Calculated properties

We ran r2SCAN+rVV10 on Mg<sub>2</sub>K<sub>3</sub>Cl<sub>6</sub>F (I4/mmm, tetragonal) and found that its volume per atom is 24.0 A^3/atom.
When IrSb (P6<sub>3</sub>/mmc, hexagonal) is calculated with r2SCAN, the net magnetization is 0.00 μB per atom.
We ran mBEEF on C<sub>26</sub>H<sub>8</sub>Br<sub>2</sub>F<sub>14</sub>N<sub>2</sub>O<sub>4</sub> (P-1, triclinic) (at 0.5 GPa) and found that its computed E<sub>g</sub> is 2.04 eV.
When In<sub>2</sub>C (I-4m2, tetragonal) is calculated with r2SCAN, the crystallographic density D<sub>x</sub> is 5.61 g/cm³, the ΔE vs. competing phases is 819 meV atom⁻¹, the atomization energy per atom is 3.32 eV atom⁻¹ and the density of states at the Fermi energy is 0.20 per eV per atom.
When V<sub>4</sub>SnTe<sub>8</sub> (F-43m, cubic) is calculated with r2SCAN + spin-orbit coupling, the MAE/V is 0.22 MJ/m³, the magnetic anisotropy energy (MAE) is 0.12 meV per magnetic atom, the magnetocrystalline anisotropy field μ₀H_A is 2.2 T, the magnetic hardness parameter is 2.08, the theoretical limit of the magnetic energy product (BH)_max is 13 kJ/m³ and the magnetization due to electron spin is 0.25 T.
When the (100) face of SiSe<sub>2</sub> (P2<sub>1</sub>/c, monoclinic) (outermost layer 2 Se, subsurface Si, from the bulk band edges) is calculated with HSE06, the surface electron affinity χ is 3.19 eV.
When F at the S position in Al<sub>2</sub>Ag<sub>2</sub>Te<sub>3</sub>S (C2, monoclinic) is calculated with HSE06, the (-/+) CTL above the VBM is 1.26 eV and the (-/+) CTL below the CBM is 0.90 eV.
We ran r2SCAN+rVV10 on BiP (C2/m, monoclinic) and found that its bismuth 6s density of states at the Fermi energy per eV per bismuth atom is 0.038, its bismuth 6p density of states at the Fermi energy per eV per bismuth atom is 0.38 and its phosphorus 3p density of states at the Fermi energy per eV per phosphorus atom is 0.15.
When Ce at the La position in orthorhombic perovskite TmLaO<sub>3</sub> is calculated with r2SCAN with HSE06 band edges, the ZPL energy for electron capture by the +1 charge state is 3.57 eV, the relaxation energy for electron capture in charge state +1 is 1.12 eV, the average phonon energy for electron capture in charge state +1 is 60 meV, the lower limit on the Huang–Rhys factor for electron capture by a center of charge +1 is 18.6, the classical CC-diagram barrier to nonradiative electron trapping by a defect of charge +1 is 1.34 eV and the vertical emission energy for radiative electron capture by the +1 state is 2.45 eV.
When Li6FeN4 (P42/nmc) is calculated with r2SCAN, the net magnetization is 0.00 μB per atom.
We ran r2SCAN on RbAlS<sub>2</sub>O<sub>8</sub> (C2/m, monoclinic) and found that its hole effective mass along [010] is 1.4 m_e, its hole effective mass at 2° from [10−1] is 8.2 m_e and its hole effective mass at 3° from [101] is 33 m_e.
We ran r2SCAN on KY3F10-type Yb<sub>3</sub>KF<sub>10</sub> and found that its mean K Bader volume is 18.6 Å^3, its mean Yb Bader volume is 11.4 Å^3 and its mean F Bader volume is 13.1 Å^3.
When TaGeH (P-6m2, hexagonal) is calculated with HSE06, the computed E<sub>g</sub> is 0.00 eV.
In the lab, Cs2Sb (Pnma) shows a = 15.985, b = 6.319, c = 10.995 Å (diffraction, on the paper's own axes). When Cs2Sb (Pnma) is calculated with HSE06+D3, the cell parameter a is 15.534 angstrom, the unit-cell parameter b is 6.211 angstrom and the c is 11.000 angstrom.
When RhBaTeO<sub>6</sub> (P312, trigonal) is calculated with r2SCAN and HSE06, the maximum polar-mode LO frequency ω<sub>LO</sub> is 690 cm-1.
We ran LDA on CuRhHf<sub>4</sub> (P4/mmm, tetragonal) and found that its density of states within about 0.2 eV of the Fermi energy is 0.556 states/eV per atom.
When Mn<sub>2</sub>Sr<sub>2</sub>O<sub>4</sub>Te (Pnma, orthorhombic) is calculated with r2SCAN, the computed E<sub>g</sub> is 1.25 eV.
When AgSrSb (P6<sub>3</sub>/mmc, hexagonal) is calculated with r2SCAN+rVV10, the E(VB) − E(VB−1) is 0.00 eV.
When AlAgTa (P2<sub>1</sub>/m, monoclinic) is calculated with r2SCAN, the tantalum 5d density of states at the Fermi energy per eV per tantalum atom is 0.76, the silver 4d density of states at the Fermi energy per eV per silver atom is 0.073 and the aluminum 3p density of states at the Fermi energy per eV per aluminum atom is 0.34.
When ThNBr (P4/nmm, tetragonal) is calculated with r2SCAN, of the electrons alone, at long wavelengths, the optical anisotropy Δn is 0.246 and the refractive index is 2.319.
We ran r2SCAN on NiPt3Si4 (P21/m) and found that its averaged Ni self-IFC is 120 N/m, its averaged Pt self-IFC is 188 N/m and its averaged Si self-IFC is 162 N/m.
When SnMgBaSe<sub>4</sub> (P4/nbm, tetragonal) is calculated with PET-OMAD-S+D3(BJ) (machine-learned potential), the volume per atom is 28.5 A^3/atom.
When Rb3Tl3CaBr8 (R-3m) is calculated with r2SCAN+rVV10, the hole eff. mass (ab plane) is 1.4 m_e and the effective mass of holes in the c direction is 4.9 m_e.
We ran r2SCAN on SrGe<sub>4</sub>O<sub>9</sub> (P321, trigonal) and found that its E(VB) − E(VB−1) is 0.00 eV.